orthorhombic MgSiN2 (Pna21): theory against experiment

Shear modulus
- measured: 113 GPa (powder)
- calculated, PBE: 104.7 GPa
- calculated, r²SCAN+rVV10: 113 GPa
- calculated, r²SCAN: 114 GPa
- calculated, LDA: 108 GPa
- calculated, PBEsol: 104 GPa
- calculated, HSE06: 114 GPa

Bulk modulus
- measured: 184 GPa (powder)
- calculated, the RPA on the bulk modulus (on r²SCAN's orbitals): 185 GPa
- calculated, PBE: 171 GPa
- calculated, r²SCAN: 186 GPa
- calculated, HSE06: 188.5 GPa
- calculated, PBEsol: 178 GPa
- calculated, LDA: 188 GPa
- calculated, r²SCAN+rVV10: 188 GPa
- calculated, AFQMC on the volume (with the RPA's size correction): 188.5 GPa

Heat capacity at 300 K
- measured: 61.72 J/(mol K) (heat capacity, polycrystal, 300 K, adiabatic calorimetry)
- calculated, r²SCAN: 61.2 J/(K mol MgSiN2)
- calculated, a learned potential, quasi-harmonic to first order, at constant pressure, without any electrons' part, on a structure that the potential relaxed and DFT didn't: 60.4 J/(K mol MgSiN2)
- calculated, first-order quasi-harmonic phonons in HSE06 (with r²SCAN's k-mesh correction): 60.8 J/(K mol MgSiN2)